Computed values

CaSi2B2O8 in Pnma was studied in PBEsol, where its calculated electronic band gap equals 5.71 eV.

Ba3Sc2O7 in I4/mmm was studied in optB86b-vdW, where its calculated electronic band gap equals 0.00 eV.

Within B3LYP, BaZnOS in Cmcm is found to have a calculated electronic band gap of 3.80 eV. When it is measured, the band gap is 3.9 eV (powder, diffuse reflectance).

Within HSE06, ZnBeTe2 in I-42d is found to have a calculated electronic band gap of 2.78 eV.

Within HSE06, FrPaO3 in Pm-3m is found to have a calculated electronic band gap of 4.50 eV.

HP3-SiS2 was studied in HSE06, where its calculated electronic band gap equals 4.18 eV.

Within RS-DDH, C2N2 in Pbca (pressure: 2 GPa) is found to have a calculated electronic band gap of 7.56 eV.

Within DD-RSH-CAM with spin-orbit coupling, Sr2SbCl in I4_1/amd is found to have a calculated electronic band gap of 1.82 eV.

Rb2TlBr3 in Immm (constrained to the K2TlBr3 lattice) was studied in PBEsol, where its calculated electronic band gap equals 3.50 eV.

Within GW (G0W0@r2SCAN), ordered Mg0.8Hg0.2Se in R3m is found to have a calculated electronic band gap of 2.02 eV.

CaAg4Sb2 in R-3m was studied in r²SCAN, where its calculated electronic band gap equals 0.00 eV.

Bi2TeS2 in R3m was studied in HSE06, where its calculated electronic band gap equals 1.21 eV.